[r2SCAN] CaSn(AsO4)2 (C2/m): elastic shear modulus = 42.9 GPa, Young's modulus E = 105 GPa, Poisson's ratio ν = 0.23, mass per unit volume = 4.46 g/cm3, bulk modulus of elasticity = 54.3 GPa, A^U = 1.3
[r2SCAN+rVV10] BiSe2 (C2/m): elastic shear modulus = 15.6 GPa, Young's modulus E = 40.1 GPa, Poisson's ratio ν = 0.29, mass per unit volume = 7.30 g/cm3, bulk modulus of elasticity = 27.2 GPa, A^U = 3.0
[r2SCAN+rVV10] Sr3P2 (strontium phosphide) (No. 164): elastic shear modulus = 17.2 GPa, Young's modulus E = 44.6 GPa, Poisson's ratio ν = 0.29, mass per unit volume = 3.55 g/cm3, bulk modulus of elasticity = 28.7 GPa, A^U = 5.5; vs measured: Sr3P2 (phase not stated): density = 2.68 g/cm³
[r2SCAN+U] NiFe3O5F (C2): elastic shear modulus = 77 GPa, Young's modulus E = 204 GPa
[r2SCAN] LaZnSbO (No. 129): elastic shear modulus = 27.3 GPa, Young's modulus E = 71.9 GPa, Poisson's ratio ν = 0.32, mass per unit volume = 6.62 g/cm3, bulk modulus of elasticity = 64.2 GPa, A^U = 1.7
[PBEsol] LaZr35 (No. 187): elastic shear modulus = 32 GPa, Young's modulus E = 87 GPa
[r2SCAN+rVV10] Cs2PbO2 (P-1): elastic shear modulus = 9.8 GPa, Young's modulus E = 25.6 GPa, Poisson's ratio ν = 0.31, mass per unit volume = 6.07 g/cm3, bulk modulus of elasticity = 21.4 GPa, A^U = 0.61
[r2SCAN+U] SrMgCr(PO4)2 (No. 2): elastic shear modulus = 48.2 GPa, Young's modulus E = 123 GPa, Poisson's ratio ν = 0.27, mass per unit volume = 3.81 g/cm3, bulk modulus of elasticity = 85.4 GPa, A^U = 0.68
[r2SCAN] ScAlO3 perovskite (Pnma): elastic shear modulus = 132 GPa, Young's modulus E = 331 GPa, Poisson's ratio ν = 0.26, mass per unit volume = 4.29 g/cm3, bulk modulus of elasticity = 226 GPa, A^U = 0.18; vs measured: shear modulus = 140 GPa (perovskite, isotropic aggregate value), density = 4.28 g/cm³ (perovskite), bulk modulus = 218 GPa (GdFeO3-type perovskite, isothermal, from high-pressure compression)
[r2SCAN] Y4CoSn8 (Pmm2): elastic shear modulus = 38.9 GPa, Young's modulus E = 97.6 GPa, Poisson's ratio ν = 0.25, mass per unit volume = 6.98 g/cm3, bulk modulus of elasticity = 65.1 GPa, A^U = 0.30
[r2SCAN+rVV10] Y5BiSe5 (No. 12): elastic shear modulus = 39.4 GPa, Young's modulus E = 98.0 GPa, Poisson's ratio ν = 0.24, mass per unit volume = 5.84 g/cm3, bulk modulus of elasticity = 63.5 GPa, A^U = 1.2
[r2SCAN] BiIn2SbO8 (Cmmm): elastic shear modulus = 74.8 GPa, Young's modulus E = 196 GPa, Poisson's ratio ν = 0.31, mass per unit volume = 7.43 g/cm3, bulk modulus of elasticity = 166 GPa, A^U = 2.1
[r2SCAN] BaLaMg4Pt2 (No. 38): elastic shear modulus = 24.8 GPa, Young's modulus E = 63.9 GPa, Poisson's ratio ν = 0.29, mass per unit volume = 6.40 g/cm3, bulk modulus of elasticity = 49.2 GPa, A^U = 0.86
[r2SCAN] Cu9O2(PO4)4(OH)2 (P-1): elastic shear modulus = 47.7 GPa, Young's modulus E = 124 GPa, Poisson's ratio ν = 0.30, mass per unit volume = 4.50 g/cm3, bulk modulus of elasticity = 98.7 GPa, A^U = 0.99
[r2SCAN+rVV10] Hg3Se2Cl2 (No. 199): elastic shear modulus = 6.0 GPa, Young's modulus E = 16.9 GPa, Poisson's ratio ν = 0.40, mass per unit volume = 7.42 g/cm3, bulk modulus of elasticity = 27.8 GPa, A^U = 3.0; vs measured: density = 7.65 g/cm³ (cubic, X-ray density)
[r2SCAN+rVV10] Ba2Hf2(O2)F10 (No. 12): elastic shear modulus = 29 GPa, Young's modulus E = 75 GPa
[r2SCAN+rVV10] Zr2Te4O11Cl2 (No. 2): elastic shear modulus = 28.1 GPa, Young's modulus E = 68.2 GPa, Poisson's ratio ν = 0.21, mass per unit volume = 4.89 g/cm3, bulk modulus of elasticity = 31.1 GPa, A^U = 1.9
[r2SCAN] Ba2Pd4InGa3 (No. 115): elastic shear modulus = 17.4 GPa, Young's modulus E = 48.3 GPa, Poisson's ratio ν = 0.39, mass per unit volume = 7.72 g/cm3, bulk modulus of elasticity = 73.1 GPa, A^U = 1.4
[r2SCAN+rVV10] Sc2HfN3 (No. 164): elastic shear modulus = 184 GPa, Young's modulus E = 439 GPa
[r2SCAN+rVV10] In2GeS (No. 122): elastic shear modulus = 22.6 GPa, Young's modulus E = 59.6 GPa, Poisson's ratio ν = 0.32, mass per unit volume = 5.07 g/cm3, bulk modulus of elasticity = 54.4 GPa, A^U = 1.0
[r2SCAN+rVV10] CrSe3 (No. 11): elastic shear modulus = 11.9 GPa, Young's modulus E = 31.1 GPa, Poisson's ratio ν = 0.30, mass per unit volume = 5.27 g/cm3, bulk modulus of elasticity = 23.1 GPa, A^U = 6.6
[r2SCAN+U] TiSb3(PO4)6 (No. 146): elastic shear modulus = 42.2 GPa, Young's modulus E = 101 GPa, Poisson's ratio ν = 0.19, mass per unit volume = 3.56 g/cm3, bulk modulus of elasticity = 54.8 GPa, A^U = 0.63
[r2SCAN] Ca2HfNbN4 (P2/m): elastic shear modulus = 147 GPa, Young's modulus E = 352 GPa, Poisson's ratio ν = 0.20, mass per unit volume = 6.77 g/cm3, bulk modulus of elasticity = 193 GPa, A^U = 0.05
[r2SCAN] Ti3CSb (No. 63): elastic shear modulus = 74.0 GPa, Young's modulus E = 190 GPa, Poisson's ratio ν = 0.28, mass per unit volume = 6.03 g/cm3, bulk modulus of elasticity = 138 GPa, A^U = 1.3
[r2SCAN] ScHfOs2 (No. 225): elastic shear modulus = 104 GPa, Young's modulus E = 267 GPa
[r2SCAN] La2Ni3Si (No. 69): elastic shear modulus = 20.3 GPa, Young's modulus E = 56.8 GPa, Poisson's ratio ν = 0.40, mass per unit volume = 6.74 g/cm3, bulk modulus of elasticity = 91.9 GPa, A^U = 1.2
[r2SCAN] DyPd2Si2 (No. 139): elastic shear modulus = 59.2 GPa, Young's modulus E = 156 GPa, Poisson's ratio ν = 0.32, mass per unit volume = 8.49 g/cm3, bulk modulus of elasticity = 142 GPa, A^U = 0.28
[r2SCAN] BaAg2Ga2 (No. 129): elastic shear modulus = 12.1 GPa, Young's modulus E = 33.9 GPa, Poisson's ratio ν = 0.40, mass per unit volume = 6.96 g/cm3, bulk modulus of elasticity = 54.6 GPa, A^U = 4.1
[r2SCAN] GdCo9Si4 (No. 140): elastic shear modulus = 75.4 GPa, Young's modulus E = 201 GPa, Poisson's ratio ν = 0.33, mass per unit volume = 7.85 g/cm3, bulk modulus of elasticity = 199 GPa, A^U = 0.60
[r2SCAN] Y2IrO6 (P21/c): elastic shear modulus = 39.8 GPa, Young's modulus E = 99.9 GPa, Poisson's ratio ν = 0.25, mass per unit volume = 6.60 g/cm3, bulk modulus of elasticity = 45.7 GPa, A^U = 3.5
[r2SCAN] Ca2Sb2O7 (calcium pyroantimonate) (No. 74): elastic shear modulus = 96.4 GPa, Young's modulus E = 240 GPa, Poisson's ratio ν = 0.24, mass per unit volume = 5.17 g/cm3, bulk modulus of elasticity = 155 GPa, A^U = 0.08; vs measured: bulk modulus = 154.6 GPa (295 K, high-pressure X-ray diffraction to 9.23 GPa)
[r2SCAN] Nb2RhAl3 (No. 194): elastic shear modulus = 101 GPa, Young's modulus E = 254 GPa, Poisson's ratio ν = 0.26, mass per unit volume = 6.64 g/cm3, bulk modulus of elasticity = 175 GPa, A^U = 0.07